DFT results

At the PBE level, ilmenite FeTiO3 (R-3) shows a mean atomic volume of 10.5 A^3/atom. In the lab, it shows a volume of 10.53 Å³/atom (diffraction).
According to r2SCAN, orthorhombic CsCu(OH)₃ (Cmcm) has a mean atomic volume of 13.5 A^3/atom.
At the r2SCAN level, monoclinic Ca₂Ir₂PdSi (C2/m) shows a mean atomic volume of 17.5 A^3/atom.
According to PBEsol, Ti6AlInC2 (P4/mmm) (1 + 1 superlattice) has a mean atomic volume of 14.5 A^3/atom.
According to r²SCAN+rVV10, Ca2Si (Fm-3m) has a mean atomic volume of 30.3 A^3/atom.
According to r²SCAN+rVV10, monoclinic TaMoSe₄ (Cm) has a mean atomic volume of 21.3 A^3/atom.
According to r²SCAN+rVV10, tetragonal Na₂BaSbH (P4/mbm) has a mean atomic volume of 27.0 A^3/atom.
According to r²SCAN+U, LiMnO2 (I41/amd) has a mean atomic volume of 8.9 A^3/atom. In the lab, LiMnO2 (Pmmn) shows a volume of 9.24 Å³/atom (diffraction).
According to PBE, Mg2Pt2Sn (P-3m1) has a mean atomic volume of 19.7 A^3/atom.
At the r2SCAN level, tetragonal HfH₂ shows a mean atomic volume of 8.6 A^3/atom. In the lab, it shows a volume of 8.79 Å³/atom (diffraction).
At the rev-vdW-DF2 level, body-centered cubic Li shows a mean atomic volume of 20.4 A^3/atom. As measured, it has a volume of 21.61 Å³/atom (293 K, diffraction).
At the r²SCAN+rVV10 level, triclinic Sc₂Zr₂OSe₆ (P-1) shows a mean atomic volume of 23.7 A^3/atom.
According to r2SCAN, orthorhombic CaPdAs (Pnma) has a mean atomic volume of 19.7 A^3/atom.
At the PBE level, rhombohedral Hg₂SeTe (R3m) shows a mean atomic volume of 33.8 A^3/atom.
According to r²SCAN+rVV10, InAlSi2Te6 (R3) has a mean atomic volume of 30.1 A^3/atom.
According to rev-vdW-DF2, PbFI (P4/nmm) has a mean atomic volume of 27.5 A^3/atom. In experiments on it, the volume is 26.33 Å³/atom (293 K, diffraction).